Measured properties

Experiments find that Pt2Ge (Fe2P type, P-62m, Z = 3) has a cell volume V of 136 Å³. Experiment gives Sr2NiP2O8 (P21/c, Z = 6, 298 K, diffraction) a cell volume V of 1030 Å³. Experiment gives PbS (Fm-3m, 8 atoms per cell, 300 K) a cell volume V of 210 Å³. Experiment gives Ho3Ga5O12 (Ia-3d, 160 atoms per cell, 300 K, diffraction) a cell volume V of 1860 Å³. Experiment gives Y(MnSi)2 (I4/mmm, Z = 2, powder X-ray diffraction) a cell volume V of 161 Å³. Experiment gives Mg2SiO4 (γ (spinel), Fd-3m, Z = 8, 300 K, X-ray diffraction) a cell volume V of 527 Å³. Experiment gives Nd4GaSbS9 (Aea2, Z = 8, 293 K, diffraction) a cell volume V of 2780 Å³. Experiment gives Cs2PtBr6 (K2PtCl6 type, Fm-3m, Z = 4) a cell volume V of 1220 Å³.